Computed values

Crystal  Space group  Case  Theory  Remark  Result  lab value
CaCs2S4Zn2  C2/m, no. 12  -  r²SCAN+rVV10  -  EFG V_zz (Cs) -7.75 ×10²¹ V/m²; cesium electric field gradient (EFG) asymmetry parameter 0.26; magnitude of e²qQ/h at the Cs site 0.643 MHz; highest zero-field quadrupole resonance frequency of the Cs nuclei 0.137 MHz; EFG V_zz (Ca) 3.65 ×10²¹ V/m²; calcium electric field gradient (EFG) asymmetry parameter 0.07  -
BaCl3H  P21/c, no. 14  -  r²SCAN+rVV10  -  formation energy -2.03 eV/atom  -
Cs3Pa3Te8Zr  R-3m, no. 166  -  r²SCAN+rVV10  -  Bader volume averaged over Cs sites 39.5 Å³; Bader volume averaged over Pa sites 24.0 Å³; Bader volume averaged over Zr sites 17.1 Å³; Bader volume averaged over Te sites 46.2 Å³  -
CdO  Fm-3m, no. 225  -  LDA+U  -  K_0 163 GPa  bulk modulus = 147 GPa (powder, high-pressure X-ray diffraction)
a-SnO2–Ga2O3 (79.5 mol% SnO2, 20.5 mol% Ga2O3)  -  -  r²SCAN+rVV10  a learned potential made the glass; this method failed its lab check; its conductivities tend to be low  Allen–Feldman κ at 100 K 0.428 W/m-K; Allen–Feldman κ at 150 K 0.576 W/m-K; Allen–Feldman κ at 200 K 0.680 W/m-K; Allen–Feldman κ at 250 K 0.754 W/m-K; Allen–Feldman κ at 400 K 0.871 W/m-K; Allen–Feldman κ at 500 K 0.908 W/m-K  -
LuNi  Pnma, no. 62  -  DFT (r2SCAN)  -  reflectance at 450 nm 54 %; reflectance at 550 nm 57 %; reflectance at 633 nm 59 %; reflectance at 650 nm 59 %  -
NbO6V2  P1, no. 1  -  hybrid DFT (HSE06)  -  largest sphere-integrated V moment magnitude 1.48 Bohr magnetons  -
Co2Hf2Zr3  C2/m, no. 12  -  DFT (r2SCAN)  metallic, and in good metals electrons carry most of the heat  B/G 2.72; longitudinal sound velocity 4.21 km s⁻¹; v_t 2.09 km s⁻¹; average speed of sound 2.35 km s⁻¹; Debye temperature 261 K; κ_min 0.65 W/m-K  -
C2FeN7Sr6  P21212, no. 18  (010)-oriented surface, top layer half a plane of N, then C, N, Sr, Sr, SrN, FeN, SrN, Sr, Sr, N, C, 2 N and C  DFT (r2SCAN)  -  surface energy γ 0.69 J/m^2  -
Ag2BaF2SrTe2  P4mm, no. 99  -  DFT (r2SCAN)  -  low-frequency dielectric constant 13.4  -
MnMoV6  P4/mmm, no. 123  (001)-oriented surface, top layer 2 V, then VMn  DFT (r2SCAN)  -  work function 3.53 eV  -
BeCd4Se5  I-4, no. 82  Cd vacancy  r²SCAN+rVV10 with HSE06 band edges  further charges may be stable  (+2/0) defect level above the top of the valence band 0.32 eV; (+2/0) defect level below the bottom of the conduction band 1.65 eV; (-1/-2) defect level above the top of the valence band 0.99 eV; (-1/-2) defect level below the bottom of the conduction band 0.98 eV  -